Calculations on Ca2NiSi [R3m] with r2SCAN+rVV10 (remark: metallic, and in good metals electrons carry most of the heat) yield a Pugh's ratio B/G of 2.26, a vl of 4.53 km s⁻¹, a speed of sound (transverse waves) of 2.39 km s⁻¹, a vm of 2.67 km s⁻¹, a θD of 268 K and a minimum lattice thermal conductivity of 0.59 W/mK.

Calculations on Sc4GeAs2P [No. 10] with DFT (r2SCAN) yield a density of states at the Fermi energy of 0.27 per eV per atom.

Calculations on V4CoRu5 [No. 123] with DFT (r2SCAN) yield an electric field gradient Vzz at Co of -0.48 ×10²¹ V/m², a Co quadrupolar asymmetry parameter ηQ of 0.00, a modulus of the cobalt nuclear quadrupole coupling e²Qq/h of 4.90 MHz and a highest-frequency Co NQR line of 1.05 MHz.

Calculations on the (110) surface of HgZn3Te4 [I-42m] with DFT (r2SCAN) yield a γ_surf of 0.3 J/m^2.

With r2SCAN shifted to the HSE06 gap, we obtain for Cs2LiIrH6 [No. 164] a refractive index at 589 nm (E ⊥ c) of 1.83 and a refractive index along the c axis at 589 nm of 1.84.

With r2SCAN+rVV10, we obtain for Na2Sr2USe6 [No. 12] a hole mass along an axis tilted 4° from [101] of 1.1 mₑ, a hole effective mass along b of 1.4 mₑ and a hole mass along an axis tilted 8° from [10−1] of 4.2 mₑ.

Calculations on BaNb2Xe5F22 [No. 69] with DFT (r2SCAN) yield a mean Ba Bader volume of 23.1 Å³, a mean Nb Bader volume of 8.5 Å³, a mean Xe Bader volume of 33.9 Å³ and a mean F Bader volume of 16.1 Å³.

Calculations on BaInSiH [No. 156] with DFT (r2SCAN) yield a conduction-band effective mass of 0.31 mₑ.

With r2SCAN+rVV10, we obtain for Na2LiNpI6 [No. 146] a calculated Eg^dir of 1.84 eV and a calculated Eg^SOC of 1.76 eV.

With DFT (r2SCAN), we obtain for the (001) surface plane of La3Al2O7 [No. 139] a work function of 2.8 eV.

Calculations on ordered Mg0.25Cd0.25Zn0.5Se [No. 121] with DFT (r2SCAN) yield a crystal density of 4.84 g/cm^3, a signed distance to the hull of all other phases (positive above) of 16 meV atom⁻¹ and a crystal binding energy relative to isolated atoms of 2.95 eV atom⁻¹.

With DFT (r2SCAN), we obtain for KCa(CO3)2 [No. 15] an electric field gradient Vzz at K of -0.81 ×10²¹ V/m², a K quadrupolar asymmetry parameter ηQ of 0.08, a modulus of the potassium nuclear quadrupole coupling e²Qq/h of 1.18 MHz, a highest-frequency K NQR line of 0.591 MHz, an electric field gradient Vzz at Ca of -1.58 ×10²¹ V/m² and a Ca quadrupolar asymmetry parameter ηQ of 0.01.

Calculations on ordered SrMg0.5Hg1.5 [No. 8] with DFT (PBEsol) yield a formation enthalpy of -0.5 eV atom⁻¹.

With HSE06 + spin-orbit coupling, we obtain for mobile electrons in ordered Sr0.5Ca0.5O2 [No. 5] a Seebeck coefficient at 300 K and a carrier concentration of 1e+18 cm⁻³ of -612 μV K⁻¹, a Seebeck coefficient at 300 K and a carrier concentration of 1e+19 cm⁻³ of -415 μV K⁻¹, a Seebeck coefficient at 300 K and a carrier concentration of 1e+20 cm⁻³ of -225 μV K⁻¹ and a Seebeck coefficient at 300 K and a carrier concentration of 1e+21 cm⁻³ of -71 μV K⁻¹.

Calculations on BaZrTi2O7 [C2] with AM05 (remark: doubtful: it includes the strain energy of another functional's geometry) yield a formation enthalpy of -3.2 eV atom⁻¹.

With DFT (r2SCAN), we obtain for Ba3Ga2Pb2 [No. 71] an unscreened Drude plasma energy of 2.08 eV, a lowest unscreened intraband plasma energy over electric-field directions of 0.90 eV, a lowest volume plasmon energy Ep of 9.95 eV, a solar absorptance of an opaque sample of 55 %, a visible light transmittance of a 10 nm film of 26 % and a width of the energy range where the principal components of Re ε differ in sign of 0.19 eV.

Calculations on Ga2AlSb2As [No. 44] with DFT (PBEsol) yield a formation enthalpy of -0.2 eV atom⁻¹.

Calculations on the (110) surface plane of W2IrRh [No. 123] (5.8 Å slab) with DFT (PBEsol) yield a γ_surf of 3.7 J/m^2.

Calculations on C10H15N3O4 [No. 7] with r2SCAN+rVV10 yield a hole effective mass mh* at 4° from [100] of 2.6 mₑ and an effective hole mass along a direction tilted 4° from the normal to the a–b plane of 3.9 mₑ.

Calculations on C12H12Br2Cl2CuN2 [No. 2] with PET-OMat-S+D3(BJ) (machine-learned potential) yield an average volume per atom of 12 A^3/atom. Experimentally, it has a volume of 12.40 Å³/atom (111 K, diffraction).

With DFT (r2SCAN), we obtain for Hf9Re4Fe [P63/mmc] a density of states at the Fermi energy of 0.70 per eV per atom.

Calculations on SrGe5 [Imma] with DFT (r2SCAN) yield a density of states at the Fermi energy of 0.24 per eV per atom.

With r2SCAN+rVV10, we obtain for C2H10Cl2N2Pt [No. 128] a calculated E_gap of 0.8 eV.

With r2SCAN+U shifted to the HSE06 gap, we obtain for BaMnSi3O9 [No. 188] a threshold energy for direct absorption of 1 per micrometer of 4.17 eV, a calculated E_onset − Eg of 0.05 eV, a threshold energy for direct absorption of 10 per micrometer of 4.49 eV, a linear absorption coefficient (direct transitions, 589 nm) of 0.00 per μm and a maximum theoretical PV efficiency for a 0.5-micrometer-thick absorber (direct absorption only) of 0.0 %.